Task: estimate the DFT (r2SCAN) result for LiMg6V6O13 in R-3.
Answer: magnetic moment per atom 0.00 μB per atom

Q: What does vdW-DF-cx give for BiSbSe2S2 in Cmc2_1?
A: The magnetic moment per atom is 0.00 μB per atom.

Task: estimate the hybrid DFT (HSE06) result for Al2Y2La2SrSiO12 in I4_1/acd.
Answer: magnetic moment per atom 0.00 μB per atom

Task: estimate the r2SCAN+rVV10 result for YbRbS2 in R-3m.
Answer: magnetic moment per atom 0.00 μB per atom

Q: What does DFT (r2SCAN) give for Nb4SiC2 in Cmcm?
A: The magnetic moment per atom is 0.00 μB per atom.

Task: estimate the DFT (r2SCAN) result for YFe6Zn6 in Immm.
Answer: magnetic moment per atom 0.00 μB per atom

Task: estimate the r2SCAN+rVV10 result for CePb2NaS4 in P2/m.
Answer: magnetic moment per atom 0.00 μB per atom

Q: What does DFT (r2SCAN) give for RuZnLa2O6 in P2_1/m?
A: The magnetic moment per atom is 0.00 μB per atom.

Q: What does DFT (r2SCAN) give for Ir6Ba4O19 in I23?
A: The magnetic moment per atom is 0.00 μB per atom.

Q: What does DFT (r2SCAN) give for Gd4B3C4 in P2/m?
A: The magnetic moment per atom is 0.00 μB per atom.

Task: estimate the HSE06+D3 result for MoTe2 in P6_3/mmc.
Answer: magnetic moment per atom 0.00 μB per atom

Task: estimate the DFT (LDA) result for MnAsS4 in C2/m.
Answer: magnetic moment per atom 0.34 μB per atom

Task: estimate the DFT (r2SCAN) result for LuEuF5 in C2/c.
Answer: magnetic moment per atom 1.00 μB per atom

Task: estimate the GAM result for Ni2Pt2Fe3Mn3 in P4mm (under an applied pressure of 6 GPa).
Answer: magnetic moment per atom 2.14 μB per atom

Task: estimate the DFT (r2SCAN) result for Co4Si3O12 in I-42d.
Answer: magnetic moment per atom 0.00 μB per atom

Task: estimate the r2SCAN+U result for Ta3MnBa4O12 in Im-3m.
Answer: magnetic moment per atom 0.20 μB per atom

Task: estimate the DFT (r2SCAN) result for RuBiSrO6 in P-31c.
Answer: magnetic moment per atom 0.00 μB per atom

Task: estimate the DFT (r2SCAN) result for Hf4NiCuAs2 in Pm.
Answer: magnetic moment per atom 0.03 μB per atom

Q: What does DFT (r2SCAN) give for Ta2VIr3Ge3 in Imm2?
A: The magnetic moment per atom is 0.00 μB per atom.

Q: What does DFT (r2SCAN) give for defect chalcopyrite In2HgTe4?
A: The magnetic moment per atom is 0.00 μB per atom.

Task: estimate the DFT (r2SCAN) result for CsCl-type InY.
Answer: magnetic moment per atom 0.00 μB per atom

Task: estimate the r2SCAN+rVV10 result for YPSe3 in Pc.
Answer: magnetic moment per atom 0.00 μB per atom

Q: What does DFT-PBEsol give for VRuCoNi in Pmmm?
A: The magnetic moment per atom is 0.15 μB per atom.

Q: What does DFT (r2SCAN) give for AgCo2Zr2 in P4/mbm?
A: The magnetic moment per atom is 0.00 μB per atom.

Q: What does DFT (LDA) give for the (100) surface of VCo5 in Cmmm (8.7 Å film) (remark: doubtful)?
A: The magnetic moment per atom is 0.77 μB per atom.

Q: What does DFT (LDA) give for AcCuF6 in C2/m (at 7.5 GPa)?
A: The magnetic moment per atom is 0.00 μB per atom.

Task: estimate the DFT (r2SCAN) result for Ni3La in R-3m (remark: the magnetic order is undecided).
Answer: magnetic moment per atom 0.07 μB per atom

Task: estimate the DFT (r2SCAN) result for Y2La2Si2O in I4/mmm.
Answer: magnetic moment per atom 0.21 μB per atom

Q: What does DFT-PBEsol give for Sn3Np in P4/mmm (biaxially strained by +1.5% in the (100) plane, cell otherwise fixed)?
A: The magnetic moment per atom is 0.00 μB per atom.

Task: estimate the hybrid DFT (HSE06) result for PuSb in P4/mmm (remark: doubtful: it relaxed to a cell whose proportions differ from the given one's by over 8%).
Answer: magnetic moment per atom 2.72 μB per atom
In the lab, PuSb (Fm-3m) shows a saturation moment per atom of 0.34 μB (single crystal, 5 K, SQUID magnetization).

Task: estimate the r2SCAN+U result for LaScNpO6 in P-31c.
Answer: magnetic moment per atom 0.11 μB per atom

Q: What does r2SCAN+U give for RhNiF6 in R-3?
A: The magnetic moment per atom is 0.38 μB per atom.